First-principles data

Na4CuO4 (space group Cmcm) was studied in r2SCAN+rVV10, where its computed minimum vertical gap between the valence and conduction bands equals 0.94 eV.

Within HSE, PrBi2O4I (space group #123) (remark: 4f levels left out) is found to have a computed minimum vertical gap between the valence and conduction bands of 2.55 eV.

Within r²SCAN, lead borophosphate (PbBPO5) (space group #152) is found to have a computed minimum vertical gap between the valence and conduction bands of 5.21 eV.

In the lab, Lu2O2S (P-3m1) shows a band gap of 4.48 eV (powder, diffuse reflectance). Within HSE, lutetium oxysulfide (Lu2O2S) (space group #164) is found to have a computed minimum vertical gap between the valence and conduction bands of 4.24 eV.

cobalt(II) fluoride (CoF2) (space group #136) was studied in r²SCAN, where its computed minimum vertical gap between the valence and conduction bands equals 1.80 eV.

TaRuP (space group #216) was studied in HSE, where its computed minimum vertical gap between the valence and conduction bands equals 2.29 eV.

sulfur dibromide (SBr2) (space group #2) was studied in r2SCAN+D4, where its computed minimum vertical gap between the valence and conduction bands equals 2.09 eV.

BaLaCrS4 (space group #107) was studied in HSE, where its computed minimum vertical gap between the valence and conduction bands equals 2.22 eV.